First-principles data

MgCdZnTe$_3$ [P2, monoclinic]; DFT (PBEsol); volume 28.2 Å3/atom
CClF$_3$ [Cmc2$_1$, orthorhombic], at 1.5 GPa; HSE06+D3 (remark: doubtful: two programs disagree under rVV10); volume 14.6 Å3/atom
W3MoN4 [Fmm2]; PET-OMAD-S (machine-learned potential); volume 10.0 Å3/atom
K2NiF4-type Ca$_2$SiO$_4$, ε$_{biax}$ = +1% in the (100) plane; rigid-ion Morse (force field); volume 11.1 Å3/atom [lab value: unstrained Ca2SiO4 (P21/c): volume 12.24 Å³/atom (diffraction)]
CrIrPt$_2$ [P4/mmm, tetragonal]; DFT (r2SCAN); volume 14.4 Å3/atom
Ba$_7$Pd$_4$Au [Cm, monoclinic]; DFT (r2SCAN); volume 37.6 Å3/atom
Pb$_8$NiSi$_6$O$_{21}$ [R$\bar{3}$c, rhombohedral]; DFT (r2SCAN); volume 14.6 Å3/atom
TlGaSe$_2$ [I4/mcm, tetragonal]; r2SCAN+rVV10; volume 25.8 Å3/atom [lab value: volume 26.01 Å³/atom (diffraction)]
Mg$_2$RhIn [Cmcm, orthorhombic]; DFT (PBEsol); volume 17.4 Å3/atom
AlSb, ε$_{biax}$ = +0.75% in the (110) plane; AM05; volume 29.6 Å3/atom [lab value: unstrained AlSb (F-43m): volume 28.86 Å³/atom (diffraction)]
Cs6BaBr8 [R-3]; r2SCAN+rVV10; volume 44.5 Å3/atom
CrRh6Ru [P4/mmm]; SevenNet-l3i5 (machine-learned potential); volume 14.0 Å3/atom